Computed values

NbPd6Cd [P4/mmm] by DFT (r2SCAN) → net magnetization 0.00 Bohr magnetons per atom
beta-magnesium molybdate [C2/m], [100] axis strained by +4.5%, remaining dimensions unchanged by DFT-PBEsol → theoretical minimum direct energy gap 3.642 eV; vs measured: MgMoO4 (C2/m): optical gap 4.97 eV (the energy at which the edge's Urbach tails converge, from 100 to 500 K, by optical absorption, on a single crystal)
Ba4SrAu5 [P4/mmm] by DFT (r2SCAN) → volume per atom 30.8 Å³/atom
CaNi3AgB [P6/mmm] by DFT (r2SCAN) → mean atoms-in-molecules (AIM) basin volume for Ca 12.8 Å^3, mean atoms-in-molecules (AIM) basin volume for Ni 13.9 Å^3, mean atoms-in-molecules (AIM) basin volume for Ag 19.1 Å^3, mean atoms-in-molecules (AIM) basin volume for B 7.8 Å^3
Sr3Cu2O4I2 [I4/mmm] by r²SCAN+U+rVV10 → energy above the hull (EAH) 1 meV per atom, crystal density 5.55 g/cm³, formation energy E_f calculated with spin–orbit coupling (SOC) -2.007 eV atom⁻¹
TaRuO4 [I4_1md], (110) facet, thickness t = 9.6 Å by DFT (LDA) (remark: doubtful: it includes the strain energy of another functional's geometry) → surface energy σ 1.85 J/m2
PbGeO4 [I4_1/a] by hybrid DFT (HSE06) → theoretical band gap 1.16 eV
AgBi2SnSe4 [P2/m] by r²SCAN+rVV10 → ε2 at 3 eV excluding the intraband (Drude) term 21, ε2 at 5 eV excluding the intraband (Drude) term 3.4
Ga4AlAs3N2 [C2], under 12 GPa pressure by DFT (r2SCAN) → minimum optical phonon frequency ω_min at the Γ point (imaginary modes negative) 109.1 cm-1
Rb4Cu3HgF12 [Im-3m] by r²SCAN+U → absolute value of eQV_zz/h at the copper nucleus 168 MHz, maximum copper nuclear quadrupole resonance (NQR) frequency 83.8 MHz
RbTl2MnCl6 [P2_1/c] by r²SCAN+U+rVV10 → average spin moment per Mn atom including induced moments 4 μB
Ca3Ag2Sn [Cmcm] by DFT (r2SCAN) → volume per atom 27.9 Å³/atom
KAgF6 [R-3m], at 3 GPa by DFT (r2SCAN) → cell parameter a 7.337 Å, cell length c 6.939 Å, crystal density 4.018 g/cm³, mean nearest-neighbour (NN) spacing 1.991 Å, distance from silver to the closest atom in its first coordination shell 1.885 Å, longest center-to-vertex distance in the Ag coordination polyhedron 1.885 Å
MoMn2Pt9 [P4/mmm] by r²SCAN + spin-orbit coupling → magnetization due to electron spin 0.69 T
RbCeO(AsO4) [C2/c] by r²SCAN shifted to the HSE06 gap → absorption threshold for vertical transitions at α = 1 μm⁻¹ 4.36 eV, theoretical absorption onset relative to the band gap 0.41 eV, absorption threshold for vertical transitions at α = 10 μm⁻¹ 4.54 eV, direct contribution to the absorption coefficient at 589 nm 0.00 per μm, ideal PCE at 0.5 μm absorber thickness (direct transitions only) 0.0 %
Ca2Lu2Sn2O [I4/mmm] by DFT (r2SCAN) → Sn 5p electron count per atom (filled states) 3.8, centre of gravity of the occupied Sn 5p states with respect to the Fermi energy -1.84 eV, O 2p electron count per atom (filled states) 5.0, centre of gravity of the occupied O 2p states with respect to the Fermi energy -6.00 eV
K2MgWO2(PO4)2 [P4_12_12] by DFT (r2SCAN) → theoretical direct gap Eg^dir 3.75 eV, theoretical E_gap with SO coupling 3.66 eV
Cd2HgSeTe2 [Cm], (010) facet, thickness t = 4.5 Å by DFT (r2SCAN) → surface energy σ 0.21 J/m2
CdSeS [P2_13], temperature: 300 by derived from AMSET without the carriers' screening of phonons (r²SCAN's bands fitted to HSE06's, with spin-orbit coupling), and from the phonons' Boltzmann equation (r²SCAN+rVV10) → figure of merit zT at 600 K and optimal hole doping, with κl scaled from its 300 K value 0.67
SrAgAu2Al2 [P-3m1] by DFT (r2SCAN) → DOS(EF) 0.26 per eV per atom
Cu2Au6Al [C2/m] by DFT (r2SCAN) → ρλ figure of merit along the worst transport axis 14.4 ×10⁻¹⁶ Ω m²
Ag3NO4 [P-43m] by DFT-PBEsol (remark: without LO-TO splitting) → top zone-centre optical mode 831 cm-1
KCuS [Pnma], N_S defect by r²SCAN+rVV10 with HSE06 band edges → unpaired electron count at charge +1 0.00, unpaired electron count at charge 0 1, unpaired electron count at charge -1 0.00
In3Te [R-3m] by r²SCAN+rVV10 → ε2 at 3 eV excluding the intraband (Drude) term 12, ε2 at 5 eV excluding the intraband (Drude) term 3.1
olivine-type Mg2SiS4 [Pnma], Li on Mg's site, site 4c at 0.23 0.25 0.49, in the growth that favours it most by r²SCAN with HSE06 band edges → formation energy (EF = Eg/2) -0.23 eV
Sr2MnHfSe5 [Cmc21], at 600 K by r²SCAN+rVV10 → κ_lat 0.63 W/(m K), κ_lat without phonon-isotope scattering 0.63 W/(m K), lattice thermal conductivity at a crystallite size of 100 nm 0.58 W/(m K), lattice thermal diffusivity αL 0.40 mm²/s, volumetric heat capacity at constant volume 1.59 MJ/(m³ K), heat-capacity-weighted relative anharmonic linewidth (% of phonon frequency) 6.0
Sr2CaSi2 [Immm] by DFT (r2SCAN) → ħω_p 1.32 eV, vF,rms 3.94 ×10⁵ m/s, ρλ 119 ×10⁻¹⁶ Ω m², smallest intraband plasma frequency 0.82 eV, Drude plasma energy (maximum over directions) 1.70 eV, ρλ along the most favorable axis 69.5 ×10⁻¹⁶ Ω m²
MnGaGe [P4/nmm], (001) biaxial strain, ε = -1% by DFT (r2SCAN) → net magnetization 0.77 Bohr magnetons per atom; vs measured: unstrained MnGaGe (Cu2Sb type, P4/nmm): saturation moment per atom 0.553 μB
KLiMgBr4 [P2_1/m] by r²SCAN+rVV10 → average electron effective mass 0.37 m_0
BiSF [P6_3mc] by DFT-PBEsol → theoretical minimum direct energy gap 1.883 eV
P4/mmm TiAlN2(001) [rock salt (100)] grown on R-3m LiCoO2(10-14) by r²SCAN+rVV10 (remark: this method failed a lab check: work of separation) → work of separation per unit area 3.79 J/m2
YRhGa5 [P4/mmm] by DFT (r2SCAN) → DOS(EF) 0.26 per eV per atom